Computed values

HfNiGa2 (Cmcm, #63) | r²SCAN | absorption of a small sphere in water (400 to 700 nm) 13 μm²/μm³ | absorption of a small sphere in water (700 to 1350 nm) 4.1 μm²/μm³
Ca3RuO6 (R-3, #148) | r²SCAN | shear modulus 45 GPa | Young's modulus 118 GPa
HfTiCl6 (P-31c, #163) | r²SCAN+U+rVV10 | sizes of spin moments (with spin-orbit coupling, Ti) 1.52 μB
MnPa2Se6 (P21/c) | r²SCAN | volume 23.9 Å³ per atom
LiBa2Sr2BiTe3 (P6_3/mmc, #194) | r²SCAN+rVV10 | magnetic moment 0.00 μB per atom
Co4NiPt (Pmmm, #47) | r²SCAN | permittivity at 633 nm (ε1) -11 | permittivity at 633 nm (ε2) 22
gallium(III) telluride (Cc, #9), tellurium-site vacancy (VTe), under growth conditions most conducive to the defect, on the 4a site at (0.13, 0.42, 0.36) | r²SCAN+rVV10 with HSE06 band edges | formation energy with Fermi level in mid gap 1.19 eV
K3YBi2Se6 (C2/m) | r²SCAN shifted to the HSE06 gap with spin–orbit coupling | computed onset above band gap 0.22 eV | onset of direct absorption at 10 per μm 2.23 eV | direct absorption at 589 nm 0.88 per μm | efficiency of an ideal solar cell 0.5 μm thick by direct absorption 18.8 %
SrIn2N2 (P6_3/mmc, #194), neutral strontium-site vacancy (VSr), 40 atoms per supercell | GGA-PBEsol (remark: doubtful: the moment doesn't fit the electron count, so bands are partly filled on this k-mesh) | net spin moment of the cell 1.123 μB | largest spin moment on one atom 0.077 μB
NiGaV3Se8 (R3m, #160), calculated at 600 K | r²SCAN | frequency below which heat is carried in 100 nm grains (50%) 43 cm-1 | frequency below which heat is carried in 100 nm grains (90%) 89 cm-1
ZrNi3 on F-terminated diamond(001) | r²SCAN | interface energy -1.91 J/m²
Ga3AlAs2Sb2 (R3m) | r²SCAN (remark: without LO-TO splitting) | highest zone-center phonon 362 cm⁻¹
monoclinic Gd2MoO6 | r²SCAN | field gradient Vzz (Mo) -8.93 ×10²¹ V/m² | field gradient's asymmetry (Mo) 0.88 | quadrupole coupling size (Mo) 4.75 MHz | highest NQR line (Mo) 1.28 MHz
Hf2CuGe2(100) surface (C2/m, #12), 8.9-Å-thick slab | r²SCAN+SOC | density of states within about 0.2 eV of the Fermi level 0.540 states/eV per atom
Ruddlesden–Popper Sr4Cr3O10 | HSE | computed least direct gap 2.08 eV
RuPtNi3Al5 (P4mm, #99) | PET-OMat-S (machine-learned potential) | elastic constant C44 103.4 GPa | Poisson's ratio (Hill average) 0.314 | longitudinal speed of sound in a polycrystal 5.820 km/s | transverse speed of sound in a polycrystal 3.033 km/s | elastic Debye temperature 430.9 K
Ta4Co5Sb5 (I-4, #82) | r²SCAN shifted to the HSE06 gap | computed onset above band gap 0.42 eV | onset of direct absorption at 10 per μm 2.23 eV | direct absorption at 589 nm 4.8 per μm | efficiency of an ideal solar cell 0.5 μm thick by direct absorption 17.8 %
In3As2P (P3m1, #156) | HSE | computed band gap 0.68 eV; vs experimental value: In3As2P (alloy, F-43m): band gap = 0.7 eV (0 K, transmission edge and photoluminescence)
C6H8N10S2Zn (P-1) | r²SCAN+rVV10 shifted to the HSE06 gap | refractive index at long wavelengths 1.84 | electronic permittivity 3.39 | refractive index at 589 nm 1.89 | birefringence at long wavelengths 0.265 | birefringence at 589 nm 0.294 | Abbe number 24
perovskite KCuF3 (I4/mcm) | r²SCAN | isochoric specific heat at 298 K 0.696 J/(g K)
MnNi5P (P4/mmm, #123) | r²SCAN | density 7.93 g/cm³ | energy above competing phases 18 meV/atom | cohesive energy 4.61 eV/atom | states at Fermi level 0.48 per eV per atom
CaNbVIr2 (I-4m2) | r²SCAN | absorption of a small sphere in water (400 to 700 nm) 14 μm²/μm³ | absorption of a small sphere in water (700 to 1350 nm) 6.6 μm²/μm³
Zr3Se5Te (R3, #146), -3% biaxial strain parallel to (0001) | rev-vdW-DF2 | volume 24.9 Å³ per atom
R-3m KYS2(10-14) on P4mm BaTiO3(210) | r²SCAN+rVV10 with HSE06 band edges | valence offset (film less substrate) 0.849 eV | conduction offset (film less substrate) 0.817 eV